DFT results

| formula | space group | system | theory | result | experiment |
|---|---|---|---|---|---|
| AlNaSi | P4/nmm | under 6 GPa | PET-OMAD-S (machine-learned potential) | min. optical phonon freq. at Γ (imag. as negative) 142.7 cm⁻¹; orientation-averaged linear thermal expansion coefficient α$_L$(300 K) 13.27 ppm/K; α$_{⊥c}$(300 K) 12.31 ppm/K; c-axis coefficient of thermal expansion (CTE) at 300 K 15.19 ppm/K; Grüneisen constant γ at 300 K 1.288; heat capacity at constant pressure (300 K) 67.11 J/(mol K) | - |
| GaInO$_2$ | R$\bar{3}$m | - | DFT-PBEsol | min. optical phonon freq. at Γ (imag. as negative) 59.69 cm⁻¹; orientation-averaged linear thermal expansion coefficient α$_L$(300 K) 9.309 ppm/K; α$_{⊥c}$(300 K) 10.16 ppm/K; c-axis coefficient of thermal expansion (CTE) at 300 K 7.605 ppm/K; Grüneisen constant γ at 300 K 1.492; heat capacity at constant pressure (300 K) 82.60 J/(mol K) | - |
| BGaP2 | P-4m2 | - | DFT-PBEsol | min. optical phonon freq. at Γ (imag. as negative) 161.1 cm⁻¹; orientation-averaged linear thermal expansion coefficient α$_L$(300 K) 4.228 ppm/K; α$_{⊥c}$(300 K) 3.960 ppm/K; c-axis coefficient of thermal expansion (CTE) at 300 K 4.763 ppm/K; Grüneisen constant γ at 300 K 0.723; heat capacity at constant pressure (300 K) 76.68 J/(mol K) | - |
| hcp yttrium (Y) | P6$_3$/mmc | - | DFT-PBEsol | min. optical phonon freq. at Γ (imag. as negative) 89.57 cm⁻¹; orientation-averaged linear thermal expansion coefficient α$_L$(300 K) 7.252 ppm/K; Grüneisen constant γ at 300 K 0.675; heat capacity at constant pressure (300 K) 25.75 J/(mol K); entropy at 298.15 K 44.47 J/(mol K) | linear thermal expansion coefficient = 10.6 10⁻⁶/K (hcp, 298 K), Grüneisen parameter = 1, heat capacity = 26.5 J/(mol K) (α, 298 K), standard entropy = 44.4 J/(mol K) (298.15 K, evaluated compilation) |